Calculated properties

HSE predicts that La3P2O (Immm) has a lowest optical phonon at the zone centre (negative if imaginary) of -100.7 cm⁻¹.
r2SCAN+U gives Ba₂SrCr₂O₆ (I4/mmm) a distance to the next valence band of its spin of 0.10 eV.
r²SCAN gives WO3 (P212121) a mean on site force constant (W) of 742 N/m and a mean on site force constant (O) of 281 N/m.
r2SCAN+rVV10 with HSE06 band edges gives O_As in Ca₂MgAs₂ (Cmc2₁) (on the 4a site, fractional coordinates 0, 0.18, 0.75) a unpaired electrons (charge +1) of 0.00, a unpaired electrons (charge 0) of 1 and a unpaired electrons (charge -1) of 0.00.
r2SCAN+rVV10 predicts that C₈H₄B₂S₆ (P2₁/c) has a distance to the next valence band of 0.07 eV.
r2SCAN+rVV10 predicts that Star-of-David 1T-tantalum diselenide (P-1) has a mean Bader charge (Ta) of 1.66 e and a mean Bader charge (Se) of -0.83 e.
r2SCAN+SOC gives holes in Zr₂O(AsO₄)₂ (C2/m) a Seebeck coefficient at 600 K (doping 1e+18 per cm³) of 779 μV/K, a Seebeck coefficient at 600 K (doping 1e+19 per cm³) of 580 μV/K, a Seebeck coefficient at 600 K (doping 1e+20 per cm³) of 383 μV/K and a Seebeck coefficient at 600 K (doping 1e+21 per cm³) of 189 μV/K.
HSE predicts that Ca2MgWO6 (P21/c) has a theoretical least direct gap of 5.05 eV, a density of 5.52 g/cm³ and an energy above competing phases of -7 meV/atom.
HSE predicts that Vac_Sb in IrSbP (P2₁/c) has a transition level above valence band (0/-1) of 0.71 eV, a transition level below conduction band (0/-1) of 0.75 eV, a transition level above valence band (-1/-2) of 0.98 eV and a transition level below conduction band (-1/-2) of 0.47 eV.
r2SCAN+rVV10 with HSE06 band edges predicts that an orthorhombic V₂B₃(010)/rock-salt magnesium oxide (100) Schottky contact (remark: this method failed a lab check: a barrier's change between two metals on one substrate) has an electron barrier of 1.83 eV and a hole barrier of 4.87 eV.
r²SCAN predicts that NdFeSi (P4/nmm) has a plasma frequency of 1.94 eV, a rms Fermi velocity of 2.07 ×10⁵ m/s, a resistivity times mean free path of 31.0 ×10⁻¹⁶ Ω m², a lowest plasma frequency of 1.78 eV, a highest plasma frequency of 2.21 eV and a resistivity times mean free path along best axis of 25.0 ×10⁻¹⁶ Ω m².
HSE03 predicts that Li₃PrSb₂ (P-3m1) has a density of states within about 0.2 eV of the Fermi level of 0.711 states/eV per atom, a spin polarisation near the Fermi level of 86.89 % and a largest spin moment on one atom of 2.229 μB.
r2SCAN+SOC gives holes in In₂Se₂S (C2/m) a Seebeck coefficient at 300 K (doping 1e+18 per cm³) of 658 μV/K, a Seebeck coefficient at 300 K (doping 1e+19 per cm³) of 460 μV/K, a Seebeck coefficient at 300 K (doping 1e+20 per cm³) of 264 μV/K and a Seebeck coefficient at 300 K (doping 1e+21 per cm³) of 81 μV/K.
r2SCAN with HSE06 band edges gives Vac_S in Ag₄P₂S₇ (C2/c) (8f site at (0.0, 0.37, 0.6), most favorable growth conditions for the defect) (remark: further charges may be stable) a formation energy with Fermi level in mid gap of 1.00 eV.
r2SCAN+rVV10 predicts that Ca5SnTe6 (C2/m) (at 300 K) has a lattice thermal conductivity of 4.2 W/(m K), an isotopically pure lattice thermal conductivity of 4.3 W/(m K), a lattice thermal conductivity in 100 nm grains of 2.5 W/(m K), a lattice thermal diffusivity of 3.4 mm²/s, an isochoric heat capacity of 1.25 MJ/(m³ K) and a heat capacity weighted anharmonic linewidth percent of frequency of 1.7.
r²SCAN predicts that Pt2Mo-type MoNi₂ has a nearest neighbours (Mo–Ni) of 2.53 Å.
optB88-vdW gives Ni₃B (trinickel boride) (Pnma) a lattice constant a of 5.172 Å, a lattice constant b of 6.645 Å and a lattice constant c of 4.411 Å. When it is measured, a = 5.222, b = 6.617, c = 4.392 Å (polycrystal, 293 K, Guinier powder X-ray diffraction, on the paper's own axes).
r²SCAN gives CrIrSi₂ (P2₁) an energy of formation of -0.41 eV/atom.
r2SCAN+rVV10 gives PtTeS (C2/m) a mean Bader basin volume (Pt) of 18.7 Å³, a mean Bader basin volume (Te) of 25.5 Å³ and a mean Bader basin volume (S) of 20.7 Å³.
r2SCAN+rVV10 predicts that FrTiSe₂ (C2/c) has a net moment of 0.00 μB/atom.
r²SCAN gives PdAg₂Ga₈ (C2/m) a nearest neighbours (Ga–Ga) of 2.52 Å, a nearest neighbours (Pd–Ga) of 2.53 Å and a nearest neighbours (Ag–Ga) of 2.66 Å.
r2SCAN+rVV10 gives the (101) face of Ba₂HfS₄ (I4/mmm) (terminated by half a plane of S over Ba) a tensile surface stress averaged over directions of -0.1 N/m.
r²SCAN gives Ba₂Cr₃As₂O₂ (I4/mmm) a shear modulus of 45.0 GPa, a Young's modulus of 112 GPa, a Poisson ratio of 0.25, a density of 5.89 g/cm³, a hydrostatic bulk modulus of 71.0 GPa and a universal anisotropy index of 0.53.
r²SCAN gives TiCu4 (I4/m) a shear modulus of 55.9 GPa, a Young's modulus of 150 GPa, a Poisson ratio of 0.34, a density of 8.15 g/cm³, a hydrostatic bulk modulus of 160 GPa and a universal anisotropy index of 2.7.